* ScTi5Rh6 in Cmmm, no. 65: r2SCAN meta-GGA states at the Fermi level 0.65 per eV per atom
* Cd4BeSe5 in I-4, no. 82, holes: HSE06 + spin-orbit coupling Seebeck coefficient at 300 K (doping 1e+18 per cm³) 510 μV/K, Seebeck coefficient at 300 K (doping 1e+19 per cm³) 315 μV/K, Seebeck coefficient at 300 K (doping 1e+20 per cm³) 140 μV/K, Seebeck coefficient at 300 K (doping 1e+21 per cm³) 46 μV/K
* NaAgBe2F6 in C2/c, no. 15: r2SCAN meta-GGA energy above hull 2 meV/atom, cohesive energy 4.63 eV/atom, density 3.75 g/cm³
* Fe3Ir5 in Cmmm, no. 65: r2SCAN meta-GGA elastic constant (C11) 395 GPa, elastic constant (C12) 223 GPa, elastic constant (C13) 224 GPa, elastic constant (C22) 407 GPa, elastic constant (C23) 190 GPa, elastic constant (C33) 407 GPa
* Al4SiO8 in C2/m, no. 12: HSE06 hybrid DFT volume 9.5 Å³ per atom
* Y4SnBiSe2 in P2/m: r²SCAN+rVV10 states at the Fermi level 0.26 per eV per atom
* La2CuZn4Ga3 in C222, no. 21, substitutional indium on the zinc site (In_Zn) (site 3 of 3), 1 in every 12 substituted: HSE06 hybrid DFT (remark: doubtful) substitution energy -0.24 eV
* CrGeNbO6 in P4_2nm, no. 102: r²SCAN+U mean Bader basin volume (Cr) 7.8 Å³, mean Bader basin volume (Ge) 6.0 Å³, mean Bader basin volume (Nb) 8.8 Å³, mean Bader basin volume (O) 11.8 Å³
* full-Heusler Ni2ZrSn: revPBE+D3 volume 15.0 Å³ per atom; vs measured: volume = 15.38 Å³/atom (diffraction)
* Sr2Bi2O2Se3 in C2/m: HSE06 + spin-orbit coupling undoped conductivity over relaxation time (best conducting, 600 K) 8e-05 ×10¹⁸ per Ω m s, undoped conductivity over relaxation time (best conducting, 900 K) 0.0086 ×10¹⁸ per Ω m s, undoped conductivity over relaxation time (second, 600 K) 5.4e-05 ×10¹⁸ per Ω m s, undoped conductivity over relaxation time (second, 900 K) 0.0054 ×10¹⁸ per Ω m s, undoped conductivity over relaxation time (third, 600 K) 8.4e-06 ×10¹⁸ per Ω m s, undoped conductivity over relaxation time (third, 900 K) 0.00089 ×10¹⁸ per Ω m s
* Ba2OBr2 in Ibam, no. 72: r²SCAN+rVV10 shear modulus 10.7 GPa, Young's modulus 28.8 GPa, Poisson ratio 0.35, density 4.83 g/cm³, hydrostatic bulk modulus 31.3 GPa, universal anisotropy index 1.8
* MgHfFe4 in F-43m, no. 216: r2SCAN meta-GGA interband ε2 (0.5 eV) 68, interband ε2 (0.75 eV) 78, interband ε2 (1 eV) 43, interband ε2 (1.25 eV) 35, interband ε2 (1.5 eV) 29, interband ε2 (2 eV) 20
* C8H17B10NO in P2_1, no. 4: r²SCAN+rVV10 volume 9.0 Å³ per atom
* Ba2ZnP2 in Ibam, no. 72: r²SCAN+rVV10 mean on site force constant (Ba) 65 N/m, mean on site force constant (Zn) 90 N/m, mean on site force constant (P) 84 N/m
* MgFeCr4O8 in Imm2, neutral Cr vacancy (site 2 of 2), 28-atom cell: PBEsol+DMFT largest lasting moment of a d shell in the paramagnet 4.750 μB, largest instantaneous moment of a d shell 4.775 μB
* PrBi2O4Br in P4/mmm, no. 123: r2SCAN meta-GGA shear modulus 36.1 GPa, Young's modulus 92.1 GPa, Poisson ratio 0.28, density 7.94 g/cm³, hydrostatic bulk modulus 62.2 GPa, universal anisotropy index 1.7
* orthorhombic GdScO3: LAK (remark: in its own antiferromagnetic order) magnetic moment 0.00 μB per atom
* FrBiMnCl6 in P312, no. 149: r²SCAN+U+rVV10 hole mass (in the ab plane) 11 m_e, hole mass (along c) 13 m_e
* zinc telluride (110)/CdZnTe2(100) [zincblende (110)] interface, lattice match 4: r²SCAN+rVV10 work of separation 0.20 J/m², shortest distance across 2.69 Å, interface dipole -0.22 eV
* Sc3Zn9Ga2 in Immm: r2SCAN meta-GGA field gradient Vzz (Ga) -5.24 ×10²¹ V/m², field gradient's asymmetry (Ga) 0.21, quadrupole coupling size (Ga) 21.7 MHz, highest NQR line (Ga) 10.9 MHz
* TiSiO4 in P-42_1m, no. 113: r2SCAN meta-GGA volume 9.1 Å³ per atom
* Ti3CTe3 in P2_1/m, no. 11: r2SCAN meta-GGA electrons per atom (filled shells, Ti 3d) 2.8, band centre from the Fermi level (filled shells, Ti 3d) -2.36 eV, electrons per atom (filled shells, C 2p) 3.4, band centre from the Fermi level (filled shells, C 2p) -3.58 eV, electrons per atom (filled shells, Te 5s) 1.8, band centre from the Fermi level (filled shells, Te 5s) -11.36 eV
* CaPdSn6 in Amm2, no. 38: r2SCAN meta-GGA volume 25.8 Å³ per atom
* CrNiRuGa in F-43m, 99Ru Mössbauer spectrum: r2SCAN meta-GGA isomer shift against Ru metal (Ru) -0.27 mm/s, quadrupole coupling (Ru) 0.00 mm/s